formula, symmetry, case, expt., method, remark, result
Ni2PdAs, Cmcm, -, -, DFT (r2SCAN), -, (ρλ)_max (worst transport axis) 16.3 ×10⁻¹⁶ Ω m²
Fe2RuGa, "P4/mmm, no. 123", -, -, DFT (r2SCAN), -, "abs. cross section per particle volume (small sphere in water, 400–700 nm) 15 μm²/μm³; abs. cross section per particle volume (small sphere in water, 700–1350 nm) 4.1 μm²/μm³"
film of CdTe(110) [F-43m] on YVO4(100) [I4_1/amd], -, -, -, r2SCAN+rVV10 with HSE06 band edges, -, hole barrier from CdTe into YVO4 3.23 eV; electron barrier from YVO4 into CdTe 0.0721 eV
Sc3NbMn8, "P1, no. 1", -, -, DFT (r2SCAN), -, elastic tensor component C45 1.3 GPa; elastic tensor component C46 -1.5 GPa; elastic tensor component C56 8.7 GPa
V4MoPt5, "P4/mmm, no. 123", -, -, DFT (r2SCAN), -, net magnetic moment μ 0.00 μB/atom
VPd6Al, "P4/mmm, no. 123", -, -, DFT (r2SCAN), -, mean atoms-in-molecules (AIM) basin volume for V 10.0 Å3; mean atoms-in-molecules (AIM) basin volume for Pd 16.4 Å3; mean atoms-in-molecules (AIM) basin volume for Al 7.5 Å3
NaCl-type PrAs, -, -, -, hybrid DFT (HSE06), 4f levels left out, theoretical E_gap 0.00 eV
Cs6InAs3, "P2_1/m, no. 11", temperature: 300 K, -, r2SCAN+rVV10, -, lattice heat conductivity 0.37 W/(m K); isotopically pure κ_ph 0.37 W/(m K); phonon thermal conductivity for a grain size of 100 nm 0.33 W/(m K); phonon thermal diffusivity 0.35 mm²/s; ρc_v 1.05 MJ/(m³ K); heat-capacity-weighted relative anharmonic linewidth (% of phonon frequency) 4.7
CaHgF5, "C2/c, no. 15", -, -, hybrid DFT (HSE06), -, maximum magnitude of the atomic-sphere moment μ(Hg) 0.37 Bohr magnetons; maximum magnitude of the atomic-sphere moment μ(F) 0.17 Bohr magnetons
TiOF, "P4/mmm, no. 123", -, "TiOF (rutile, P42/mnm): density = 4.22 g/cm³ (X-ray density, X-ray cell)", DFT-LDA, -, ρ_calc 4.48 g/cc; formation energy ΔE_cp relative to the most competing phases -28 meV per atom; DOS at E_F 0.39 per eV per atom
C7H7MgNO6, "C2/c, no. 15", -, -, r2SCAN+rVV10, -, magnitude of C_Q(Mg) 9.50 MHz; highest-frequency Mg NQR line 2.60 MHz
Cu4Ge2HI4Br, "P-3m1, no. 164", -, -, "r2SCAN with independent particles and HSE06's gap, at long wavelengths", -, long-wavelength birefringence in the independent-particle approximation 0.149; index of refraction n(λ → ∞) at the independent-particle level 2.51
Y2Rh3Cu, "R-3m, no. 166", -, -, DFT (r2SCAN), -, L* 80; a* -2; b* coordinate in CIELAB colour space -1; colour coordinate C* (CIELAB) 2
Ce3AlTiS7, P63, -, -, DFT (r2SCAN), -, atomisation energy per atom 5.48 eV per atom; ρ_calc 4.40 g/cc
V2B, "Fddd, no. 70", -, -, DFT (r2SCAN), -, mean atoms-in-molecules (AIM) basin volume for V 10.4 Å3; mean atoms-in-molecules (AIM) basin volume for B 10.5 Å3
Mg2Y3Sn, P-3m1, -1.2% biaxial strain in the (0001) plane, -, MGGAC, -, density of states within about 0.2 eV of the Fermi energy 0.467 states/eV per atom
MoTeO6, "R-3, no. 148", temperature: 300 K, -, DFT (r2SCAN), -, phonon frequency below which 50% of the heat is carried for a grain size of 100 nm 109 cm^-1; phonon frequency below which 90% of the heat is carried for a grain size of 100 nm 217 cm^-1
Ba6Ga5O(10-14) slab, "R-3c, no. 167", "outermost layer Ba, subsurface Ba and 2 Ga", -, DFT (r2SCAN), -, specific surface energy 0.55 J m-2
NiAl2O4, "Cm, no. 8", -, -, r2SCAN+U, -, net magnetic moment μ 0.00 μB/atom
HfSiO4, I41/amd, P on Si's site next to Ti on Hf's site, -, hybrid DFT (HSE06), P_Si–Ti_Hf(-5) may not be converged; some electrons of P_Si(-5) may be the host's own; P_Si(-5) may not be converged, E_b for Fermi level at the conduction band minimum (positive means attraction) -1.49 eV
MnCoGe, "Pnma, no. 62", -, "ordered moment = 3.54 μB (for Mn, 1.2 K, neutron powder diffraction), saturation moment per atom = 1.38 μB (TiNiSi type)", DFT (r2SCAN), -, maximum local magnetic moment 3.54 Bohr magnetons; magnetisation μ_0M 1.20 T; abs((N_↑ − N_↓)/(N_↑ + N_↓)) at E_F 85 %; energy of the lowest non-ferromagnetic order relative to the ferromagnetic state 52 meV per magnetic atom
CoTc2O8, "P-3m1, no. 164", -, -, r2SCAN+U+rVV10, -, exfoliation energy per unit area 24.9 meV/Å²; per-atom exfoliation energy 64 meV per atom; monolayer ionization energy 7.96 eV; monolayer electron affinity χ 5.33 eV
AgCrZrS4, "Cm, no. 8", -, -, DFT (r2SCAN), -, bulk modulus K 53 GPa
TaNb3As2Bi2, "Cm, no. 8", -, -, DFT (PBEsol), -, cell volume per atom 19.7 A^3/atom
Na3Ce2AcS6, "C2/m, no. 12", -, -, r2SCAN+rVV10, -, m_e* at 13° from the ab-plane normal 2.8 mₑ; m_e* at 13° from a 3.7 mₑ; electron effective mass m_e* along the b direction 4.1 mₑ
Sb2S3, R-3m, -, "Sb2S3 (Pnma): cohesive energy = 3.12 eV per atom (heats of formation), formation enthalpy = -129.7 kJ/mol, or -0.2689 eV/atom (powder, 298 K, direct synthesis calorimetry); Sb2S3 (stibnite, Pnma): density = 4.63 g/cm³ (calculated from X-ray cell)", r2SCAN+rVV10, -, E_above_hull 76 meV per atom; atomisation energy per atom 3.21 eV per atom; ρ_calc 4.63 g/cc; formation energy per atom including spin-orbit coupling -0.232 eV per atom
1L-In2Se3-tet/1L-ZrSeS, -, -, -, r2SCAN+rVV10 with HSE06 band edges, -, electron barrier from ZrSeS into In2Se3-tet 0.809 eV
amorphous Co34Fe29B24Ta13, -, -, -, DFT (r2SCAN), a learned potential made the glass, volumetric mass density 9.681 g/cc; average coordination number 11.97; bond length averaged over all bonds 2.471 Å; formation energy E_f -0.044 eV per atom
RbGdP4O12, "P2_1/c, no. 14", -, -, hybrid DFT (HSE06), -, theoretical minimum vertical gap between the valence and conduction bands 7.51 eV
Hf10Sn7, "P-31m, no. 162", -, -, DFT (r2SCAN), -, Hf 5d partial density of states at the Fermi level per eV per Hf atom 0.74; Sn 5s partial density of states at the Fermi level per eV per Sn atom 0.006; Sn 5p partial density of states at the Fermi level per eV per Sn atom 0.10
Ce2MnScS6, "R3, no. 146", -, -, DFT (r2SCAN), -, net magnetic moment μ 0.60 μB/atom
YZrBi, "I4/mmm, no. 139", -, -, hybrid DFT (HSE06), -, C33 154.2 GPa; C44 44.75 GPa; Poisson's ratio ν_H in the Hill approximation 0.273; v_L (polycrystal) 4.062 km/s; polycrystalline transverse sound velocity 2.271 km/s; elastic-constant Debye temperature T_D 252.9 K